DFT results

tungsten diboride (WB2) [R-3m] was studied in HISS, where its computed energy gap equals 0.00 eV. When WB2 (P63/mmc) is measured, the band gap is 0 eV (metallic, no gap).
TaSi [Immm] was studied in optB88-vdW, where its volume per atom equals 16.6 Å^3/atom.
disodium hexafluorotitanate (Na2TiF6) [P321] (at 300 kelvin) was studied in r2SCAN, where its 3rd-order/2nd-order force ratio in percent for thermal displacements with classical statistics equals 21, its % of heat-carrying phonon scattering from 4ph processes equals 24 and its percentage of κ_lat carried by phonon coherences equals 44.
Within r2SCAN+rVV10, a film of face-centered cubic Pd(100) on TiO2(101) (I4_1/amd), lattice match 3 is found to have a smallest cross-interface atomic separation of 2.02 Å and an interfacial dipole of -0.186 eV.
Within r2SCAN with HSE06 band edges, a substitutional iron impurity at the cadmium site in CdBe2Se3 [Fdd2] is found to have a zero-phonon line (ZPL) for hole capture at q = -1 of 2.52 eV, a reorganisation energy λ for hole capture by a centre of charge -1 of 0.19 eV, a ⟨ħω⟩ (h⁺ capture, initial q = -1) of 53 meV, a lower bound on the HR factor for hole capture at charge -1 of 3.6, a crossing-point barrier for nonradiative multiphonon hole capture by the center in charge state -1 of 7.23 eV and a vertical emission energy for radiative hole capture by the -1 state of 2.33 eV.
Within r2SCAN+rVV10, AuSnSb [P2_13] (spin polarization neglected) is found to have a volume per atom of 24.6 Å^3/atom.
Within r2SCAN, KMgPO4·H2O [Pmn2_1] is found to have an average QTAIM atomic volume of K of 19.7 Å3, an average QTAIM atomic volume of Mg of 4.7 Å3, an average QTAIM atomic volume of H of 1.7 Å3, an average QTAIM atomic volume of P of 2.8 Å3 and an average QTAIM atomic volume of O of 15.7 Å3.
Cs2VBr5Cl [Fmm2] was studied in r2SCAN+U+rVV10 shifted to the HSE06 gap, where its zero-frequency electronic refractive index equals 2.06, its high-frequency dielectric constant ε∞ equals 4.23, its refractive index n (λ = 589 nm) equals 2.58, its static electronic birefringence equals 0.049, its optical birefringence at 589 nm equals 0.268 and its direct absorption onset at α = 1 μm⁻¹ equals 1.88 eV.
Within HSE12s, the (100) surface of KGdTe4 [P4/nbm] (10.1 Å film) is found to have a VBM depth below vacuum of 5.09 eV.
ordered CaTe0.75Se0.25 [Cmmm] was studied in r2SCAN+rVV10 shifted to the HSE06 gap, where its computed optical absorption onset relative to Eg equals 1.01 eV, its direct absorption onset at α = 10 μm⁻¹ equals 3.48 eV, its α_direct at λ = 589 nm equals 0.00 per μm and its ideal solar cell efficiency η (thickness L = 0.5 μm, direct absorption) equals 2.3 %.
LaPdGeN [P4/nmm] was studied in r2SCAN, where its elastic modulus c11 equals 155 GPa, its elastic modulus c12 equals 101 GPa, its elastic modulus c13 equals 104 GPa, its elastic modulus c33 equals 250 GPa, its elastic modulus c44 equals 66.7 GPa and its elastic modulus c66 equals 51.3 GPa.
Within r2SCAN+rVV10, Ba(C2H2O4)(C2O4)·2H2O [C2/c] is found to have an elastic modulus c44 of 12.3 GPa, an elastic modulus c55 of 21.8 GPa, an elastic modulus c66 of 23.0 GPa, an elastic modulus c15 of 9.2 GPa, an elastic modulus c25 of 0.7 GPa and an elastic modulus c35 of -3.0 GPa.
Within r2SCAN, MoNi14Rh [Amm2] is found to have a DOS at EF of 1.15 per eV per atom.
příbramite (copper antimony diselenide) was studied in r2SCAN+rVV10 shifted to the HSE06 gap, where its index of refraction along a at a wavelength of 589 nm equals 4.76, its refractive index along the b axis at 589 nm equals 5.61 and its refractive index n in the crystallographic c direction at λ = 589 nm equals 5.28.
Within r2SCAN, Ca4AgZn [P4/mmm] is found to have a volume per atom of 30.5 Å^3/atom.
Within r2SCAN, Sr2ZnAl7 [P4mm] (spin-orbit: if heavy) is found to have a r2SCAN electron-phonon resistivity at 300 K in the lowest-resistivity direction, including any SOC correction of 11.80 micro-ohm cm, a ratio of worst-direction to best-direction resistivity in r2SCAN, after any SOC correction of 7.50, a phonon contribution to the resistivity at 77 K from Ziman's formula with the r2SCAN functional and any spin-orbit coupling (SOC) correction of 2.31 micro-ohm cm, a relative increase in electron-phonon resistivity with temperature at 300 K in r²SCAN (spin-orbit correction included, if any) of 0.376 % per K, a Drude momentum relaxation time of electrons at 300 K in r2SCAN, with any spin-orbit coupling correction included of 17.0 fs and a bare plasma frequency from the r2SCAN functional, after any correction for spin-orbit effects of 4.16 eV.